{"formula": "orthorhombic GeB4O7", "sg": "P2_12_12", "xc": "r²SCAN+rVV10", "volume per atom [Å^3/atom]": 9.2}
{"formula": "orthorhombic sodium bromide (NaBr)", "sg": "Cmcm", "xc": "DFT-PBEsol", "volume per atom [Å^3/atom]": 27.5, "observed": "NaBr (Fm-3m): volume 26.64 Å³/atom (diffraction)"}
{"formula": "hexagonal SmRh3B2", "sg": "P6/mmm", "xc": "DFT (r2SCAN)", "volume per atom [Å^3/atom]": 13.3, "observed": "volume 13.25 Å³/atom (diffraction)"}
{"formula": "hexagonal ScOs2", "sg": "P6_3/mmc", "xc": "DFT (r2SCAN)", "volume per atom [Å^3/atom]": 16.5}